First-principles data

compound & space group & case & theory & remark & result & experiment \\
\hline
trigonal Hg3SiO2F6 & P-3m1 & - & r2SCAN+rVV10 & - & shortest Si–F distance 1.70 Å; shortest Hg–O distance 2.05 Å & - \\
hexagonal SnMn2 & P6_3/mmc & - & r2SCAN meta-GGA & - & mean Mn Bader volume 14.5 Å³; mean Sn Bader volume 24.2 Å³ & - \\
RhBi/Si(001) & - & - & r2SCAN meta-GGA & - & specific interface energy γ_i -0.51 J m⁻² & - \\
Si→C substitution at the Er3Si5(11-21)/Si(001) junction interface & - & impurity sheet density 1.69×10¹⁴ cm⁻² & r2SCAN meta-GGA & another sort of site lies lower; a nearly equal site gives another shift; an idealized interface; this method failed its lab check & energy of the substitutional solute deep inside the Si region, relative to the primary interface site 0.53 eV; substitutional impurity energy in the seventh atomic plane of silicon, referenced to the principal interface site 0.44 eV; solute energy relative to the main interface site (Si site, third atomic layer on the Si side) 0.11 eV; energy on the substitutional site in the first atomic layer of Si relative to the main interface site 0.17 eV; energy of the Si-site substitutional defect in the first atomic layer on the Er3Si5 side, relative to the primary interface site 0.00 eV; energy of an interstitial at the interface relative to the main interface site -0.68 eV & - \\
non-crystalline yttrium aluminum oxide (Y0.91Al0.09O1.5) & - & - & r2SCAN+rVV10 & a learned potential made the glass & mass density ρ_m 4.973 g/cm3; Young's modulus 111.770 GPa; mean coordination of the cations 5.929; average bond distance 2.255 Å; E_form -3.762 eV per atom & - \\
orthorhombic SnAlCuS4 & Imma & - & r2SCAN meta-GGA & - & pressure derivative of the highest mode frequency 6.7 cm-1/GPa; Gruneisen parameter of the highest phonon mode 1.49; γ_min for phonon modes with ω ≥ 50 cm-1 -0.2; elastic bulk modulus 87 GPa & - \\
Na(H2)(SH) & Pmc21 & - & r2SCAN+rVV10 & - & mean Na Bader volume 10.8 Å³; mean H Bader volume 8.9 Å³; mean S Bader volume 37.7 Å³ & - \\
tetragonal In2La4O & I4/mmm & - & r2SCAN meta-GGA & - & elastic modulus c11 109 GPa; elastic modulus c12 38.8 GPa; elastic modulus c13 35.8 GPa; elastic modulus c33 75.5 GPa; elastic modulus c44 18.9 GPa; elastic modulus c66 39.3 GPa & - \\
orthorhombic VNa3OS3 & Cmc2_1 & - & r2SCAN meta-GGA & - & modulus of rigidity 14.2 GPa; Young's modulus 36.7 GPa; lateral contraction ratio ν 0.30; mass per unit volume 2.29 g/cm3; bulk modulus 30.1 GPa; universal elastic anisotropy index 0.40 & - \\
orthorhombic YCeSe3 & Cmcm & - & r2SCAN+rVV10 & - & electron effective mass along [100] 0.37 m0; c-axis electron effective mass 0.84 m0; effective mass of electrons along the crystallographic b axis 0.85 m0 & - \\
monoclinic Cu3KSe2 & C2/m & electrons in the conduction band & HSE06 + spin-orbit coupling & - & largest ratio of power factor to scattering time at 300 K 1.9 ×10¹⁰ W/(m K² s); largest ratio of power factor to scattering time at 600 K 5.4 ×10¹⁰ W/(m K² s); largest ratio of power factor to scattering time at 900 K 10 ×10¹⁰ W/(m K² s) & - \\
orthorhombic Al5Ru6Mn & Cmmm & - & r2SCAN meta-GGA & - & atomic volume 13 A^3/atom & - \\
tetragonal Pd2NiTi & P4/mmm & - & r2SCAN meta-GGA & - & net magnetization 0.0 Bohr magnetons per atom & - \\
Sn7GeAs8Se8 & P2 & at 4 GPa & r2SCAN+D3(BJ) & - & unit-cell parameter a 5.303 Å; b-axis lattice constant 10.95 Å; length of lattice vector c 10.55 Å; mass per unit volume 5.785 g/cm3; average nearest-neighbor distance 2.471 Å; shortest As nearest-neighbour distance 2.433 Å & - \\
Cu2VS4 & P-42m & +1.6% biaxial strain in the (001) plane & HSE06+D3(BJ) & without LO-TO splitting & highest Γ-point phonon frequency 478 cm⁻¹ & - \\
tetragonal CaSr2BN3 & P4/mmm & N vacancy, 1a (0, 0, 0) & r2SCAN with HSE06 band edges & further charges may be stable & (3+/2+) thermodynamic transition level above the valence band edge 0.36 eV; (3+/2+) thermodynamic transition level below the conduction band edge 1.34 eV; (2+/+) thermodynamic transition level above the valence band edge 1.32 eV; (2+/+) thermodynamic transition level below the conduction band edge 0.38 eV; (+/0) thermodynamic transition level above the valence band edge 1.70 eV; (+/0) thermodynamic transition level below the conduction band edge 0.00 eV & - \\
In4AlSb5 & I-4 & Ti substituting for Al, 1 in 4 & r2SCAN+D3(BJ)-ATM & - & net μ_spin per cell 1 μ_B; largest on-site spin moment 0.940 μ_B & - \\
hexagonal Zn2Mg3Ba & P6/mmm & - & r2SCAN meta-GGA & - & formation enthalpy -0.1 eV per atom & - \\
zincblende gallium monophosphide & F-43m & Te–H complex (Te(P)–H(i)) & HSE06 hybrid DFT & shallow levels aren't counted & min. stable charge state 0 e & - \\
cubic AgNaS & F-43m & - & r2SCAN meta-GGA & - & calculated direct band gap 0.739 eV & - \\
SrTeS2 & C2/c & - & r2SCAN+rVV10 & elastically unstable & elastic modulus c46 11.9 GPa & - \\
AgCuF4 & P21/c & - & r2SCAN meta-GGA & - & E_hull 12 meV/atom; cohesive energy per atom 3.29 eV per atom; mass per unit volume 5.26 g/cm3 & - \\
hexagonal AuYGe & P6_3mc & - & r2SCAN meta-GGA & - & CIE 1976 lightness 84; CIE a* -4; b* (CIELAB color) 5; chroma in the CIE L*a*b* colour space 6 & - \\
monoclinic Bi3Se4 & C2/m & - & r2SCAN+rVV10 & - & formation enthalpy -0.3 eV per atom & Bi3Se4 (R-3m): formation enthalpy = -0.3028 eV/atom (powder, 298 K, EMF of concentration cells) \\
LiCuF2 & R-3m & - & DFT-LDA & doubtful: it includes the strain energy of another functional's geometry & formation enthalpy -2.1 eV per atom & - \\
orthorhombic AlSc3O & Cmcm & - & r2SCAN meta-GGA & - & elastic modulus c11 201 GPa; elastic modulus c12 52.6 GPa; elastic modulus c13 59.9 GPa; elastic modulus c22 174 GPa; elastic modulus c23 67.5 GPa; elastic modulus c33 196 GPa & - \\
PdPt2B & Imma & - & r2SCAN meta-GGA & - & CIE 1976 lightness 79; CIE a* 0.00; b* (CIELAB color) 8; chroma in the CIE L*a*b* colour space 8 & - \\
monoclinic OsBr6Cl2 & P2_1/c & - & r2SCAN+rVV10 & - & atomic volume 29 A^3/atom & - \\
orthorhombic V2NbSi6 & C222 & at the lattice parameters of NbV2Ge6 & r2SCAN meta-GGA & - & density of states N(E) averaged over approximately E_F ± 0.2 eV 0.491 states/eV per atom & - \\
rhombohedral MnTlSe2 & R-3m & - & r2SCAN meta-GGA & - & calculated E_gap with SO coupling 0.00 eV & - \\
monoclinic Ca5SrTe6 & C2/m & - & r2SCAN+rVV10 & - & elastic modulus c44 33.6 GPa; elastic modulus c55 33.7 GPa; elastic modulus c66 26.7 GPa; elastic modulus c15 -9.9 GPa; elastic modulus c25 9.8 GPa; elastic modulus c35 -0.1 GPa & - \\
CrPt2In & P4/mmm & -1.2% biaxial strain in the (001) plane & WC & - & largest on-site spin moment 3.710 μ_B & - \\